Ba1 Ca2 Mg1 O8 Si2 in P-3; DFT (r2SCAN); maximum polar LO phonon wavenumber 1078 1/cm
Ba0.5Ca0.5SnO3/La0.5Bi0.5ScO3 interface grown on BaSnO3(001); a dielectric-dependent hybrid with spin–orbit coupling; barrier height for holes going from Ba0.5Ca0.5SnO3 to La0.5Bi0.5ScO3 -1.444 eV; calculated E_g(Ba0.5Ca0.5SnO3) 3.683 eV; calculated E_g(La0.5Bi0.5ScO3) 3.858 eV
Cl6 Np1 Sc1 in C2/m; r2SCAN+rVV10; magnetization 0.21 T
TaNb2Rh3 in P4/mmm; DFT (r2SCAN); Re(ε) at 633 nm 4.3; ε_2 at 633 nm 34
TaTiW in Imma; DFT (LDA); electronic density of states near the Fermi level (within about 0.2 eV) 0.973 states/eV per atom
C22H10Cl4N2 in P-1; r2SCAN+rVV10; calculated band-gap energy 1.48 eV
Cu4 Er3 Sn4 in Immm; DFT (r2SCAN); Er 5d partial density of states at the Fermi level per eV per Er atom 0.34; Cu 3d partial density of states at the Fermi level per eV per Cu atom 0.062; Sn 5s partial density of states at the Fermi level per eV per Sn atom 0.011; Sn 5p partial density of states at the Fermi level per eV per Sn atom 0.16
La2PtGe6 in C2/m; DFT (r2SCAN); calculated band-gap energy 0.00 eV
lanthanum carbide in Fm-3m, fixed LaN2 cell; hybrid DFT (HSE06); calculated band-gap energy 0.00 eV; vs experimental value: unstrained LaC2 (I4/mmm): band gap = 0 eV (a metal, no gap)
Bi1 Sn1 in Imm2; r2SCAN+rVV10; optical absorption per unit volume of a small spherical particle in water between 400 and 700 nm 7.7 μm²/μm³; optical absorption per unit volume of a small spherical particle in water between 700 and 1350 nm 1.3 μm²/μm³
4H-carborundum in P63mc, interstitial manganese atom; r2SCAN with HSE06 band edges (remark: further charges may be stable); number of unpaired electrons per defect of charge +2 1; number of unpaired electrons per defect of charge +1 0.00; number of unpaired electrons per defect of charge 0 3; number of unpaired electrons per defect of charge -1 2
CuBr (110) on an AlP (110) substrate; r2SCAN+rVV10 (remark: not checked against measurements); barrier height for holes going from CuBr to AlP 0.75 eV; barrier height for electrons going from AlP to CuBr -0.26 eV